Simulation summary

zinc-blende BeS (space group F$\bar{4}$3m), uniaxially strained by +1.5% along [111] | PBEsol | lowest zone-center optical phonon frequency (negative if imaginary): 561.1 cm^-1
periclase (MgO), biaxial ε$_{∥}$ = -1.5%, (001) plane | PBEsol on HSE06 bands + spin-orbit coupling | one-third of the trace of the electron mobility tensor at 300 K: 288.9 cm² V⁻¹ s⁻¹ | electron mobility μ$_{n}$ (avg. in strained plane, T = 300 K): 291.1 cm² V⁻¹ s⁻¹ | out-of-plane electron mobility at 300 K under in-plane strain: 284.4 cm² V⁻¹ s⁻¹; vs experimental value: unstrained MgO (Fm-3m): electron mobility 10 cm²/(V s)
hexagonal ZnTe (space group P6$_{3}$mc), at 4.5 gigapascals | PET-OMAD-S (machine-learned potential) | volume: 25.9 A^3/atom; vs experimental value: ZnTe (P63mc) at ambient pressure: volume 27.59 Å³/atom (diffraction)
CrRaSe$_{3}$ (space group Pnma) | PBEsol | maximum atomic magnetic moment μ$_{max}$: 2.04 Bohr magnetons | magnetisation μ$_{0M}$: 0.00 T | absolute spin polarisation at the Fermi level: 0.0 % | magnetic energy difference ΔE = E$_{other}$ − E$_{FM}$ (lowest-energy other order): -31 meV per magnetic atom
Sc$_{2}$RbCl$_{2}$F$_{5}$ (space group I4/mmm) | HSE06 | computed bandgap energy: 5.06 eV
Al$_{2}$Pd$_{2}$Sr (space group I4/mmm) | r²SCAN | volumetric mass density: 5.72 g cm⁻³ | E$_{coh}$ per atom: 4.16 eV per atom | electronic density of states at the Fermi level N(E$_{F}$): 0.515 per eV per atom
Cs3MgI4Br (space group I4/mcm) | r2SCAN+rVV10 | bulk modulus B: 12 GPa
PdLiH$_{2}$ (space group R$\bar{3}$m) | r²SCAN | volumetric mass density: 5.41 g cm⁻³ | formation energy with respect to competing phases: 123 meV/atom | E$_{coh}$ per atom: 2.85 eV per atom | electronic density of states at the Fermi level N(E$_{F}$): 0.10 per eV per atom
ZrCo2Si2 (space group Fmmm) | PBEsol | isotropic aggregate V$_{S}$: 4.195 km s⁻¹ | Debye temperature from elastic wave velocities: 587.6 K
Ru$_{2}$LaGe$_{2}$ (space group I4/mmm) | r²SCAN | volumetric mass density: 8.58 g cm⁻³ | formation energy with respect to competing phases: -129 meV/atom | E$_{coh}$ per atom: 5.59 eV per atom | electronic density of states at the Fermi level N(E$_{F}$): 0.38 per eV per atom
LiSc2Po2Te2 (space group P-3m1) | r2SCAN+rVV10 | volume: 29.0 A^3/atom
CdSr$_{3}$F$_{8}$ (space group Pm$\bar{3}$m) | r2SCAN+rVV10 | energy gain on self-trapping of an excess electron: 0.89 eV | electron polaron level depth (E$_{CBM}$ − ε$_{pol}$): 3.02 eV
perovskite KMgF3 (space group Pm-3m) | an estimate of Eu²⁺'s light (r2SCAN+U ΔSCF and a learned potential's force constants, scaled to measurement) | estimated energy of the Eu(II) 5d → 4f emission transition: 3.73 eV
V2CP MAX phase (space group P63/mmc) | r²SCAN | volume: 11.0 A^3/atom
PtRhMo$_{2}$ (space group P4mm) | r²SCAN | second-order elastic constant C$_{13}$: 207.6 GPa | second-order elastic constant C$_{33}$: 405.2 GPa | second-order elastic constant C$_{44}$: 91.51 GPa | intraband plasma frequency ω$_{p}$ (isotropic average): 5.878 eV | in-plane Drude plasma frequency: 6.523 eV | Drude plasma energy ħω_p along the c axis: 4.309 eV
VTaC$_{2}$ (space group P$\bar{3}$m1) | PBEsol | volume: 10.4 A^3/atom
BeRbP (space group P6$_{3}$/mmc) | r2SCAN+rVV10 | computed minimum direct band gap: 1.26 eV
zinc-blende CdS (space group F-43m), +0.75% biaxial strain in the (110) plane | LDA | E(ε) − E(0): 0.674 meV/atom | mean biaxial stress (tension positive): 0.729 GPa
MnGdBr (space group P$\bar{3}$m1) | PBE | net magnetic moment μ: 0.00 μB per atom
In4As2Se3 (space group Imm2) | DD-RSH-CAM with spin-orbit coupling | computed bandgap energy: 1.12 eV
tetragonal SiS$_{2}$ (space group I$\bar{4}$2d), at the lattice parameters of GeS$_{2}$ | PBEsol | average nearest-neighbor distance: 2.153 angstrom | average distance from the Si site to its 4 nearest neighbors: 2.153 angstrom
double perovskite MoZnBa$_{2}$O$_{6}$ | an independent-particle absorption spectrum (r2SCAN, shifted to HSE06's gap) | birefringence at a wavelength of 589 nm: 0.000 | n at 589 nm: 2.34 | computed offset of the absorption edge above E$_{g}$: 0.24 eV
zinc-blende AlAs (space group F-43m) | PBEsol | volume: 22.9 A^3/atom; vs experimental value: volume 22.67 Å³/atom (diffraction)
Sn$_{4}$Zn$_{2}$As$_{5}$ (space group P$\bar{3}$m1) | r2SCAN+rVV10 | current spin polarization P (majority minus minority): 0.0 % | Fermi velocity (RMS average): 8.46 10⁵ m/s | lowest Drude plasma frequency in any crystal direction: 4.22 eV | bulk resistivity times mean free path, ρ$_{0λ}$: 17.4 10⁻¹⁶ Ω m² | resistivity × electron MFP, best axis: 15.9 10⁻¹⁶ Ω m² | resistivity scaling figure of merit ρ$_{0}$ × λ (worst axis): 21.8 10⁻¹⁶ Ω m²
Ca2IrAl (space group R3m) | r²SCAN | volume: 28.8 A^3/atom
Gd$_{2}$RbF$_{7}$ (space group R$\bar{3}$m) | PBE | net magnetic moment μ: 0.00 μB per atom
HgAg$_{2}$SI$_{2}$ (space group Cmc2$_{1}$) | PBE | computed bandgap energy: 1.17 eV
antiperovskite NiFe$_{3}$N | r²SCAN | lowest Drude plasma frequency in any crystal direction: 3.66 eV | free-carrier plasma frequency along the direction where it is highest: 3.66 eV | Fermi velocity (RMS average): 2.76 10⁵ m/s | bulk resistivity times mean free path, ρ$_{0λ}$: 11.1 10⁻¹⁶ Ω m² | resistivity × electron MFP, best axis: 11.1 10⁻¹⁶ Ω m² | resistivity scaling figure of merit ρ$_{0}$ × λ (worst axis): 11.1 10⁻¹⁶ Ω m²
rutile TiO$_{2}$ (space group P4$_{2}$/mnm) | PBE | computed minimum direct band gap: 1.86 eV; vs experimental value: smallest direct gap 3.2 eV (rutile)
ReUK$_{2}$O$_{6}$ (space group Fm$\bar{3}$m) | r2SCAN+U | net magnetic moment μ: 0.30 μB per atom
cubic double perovskite TaGaSr$_{2}$O$_{6}$ | r²SCAN | electronic part of the relative permittivity at the r²SCAN level: 4.16
BaB2O4 (space group C2/c) | r²SCAN (remark: without LO-TO splitting) | maximum zone-center phonon frequency (no LO-TO splitting): 1464 cm^-1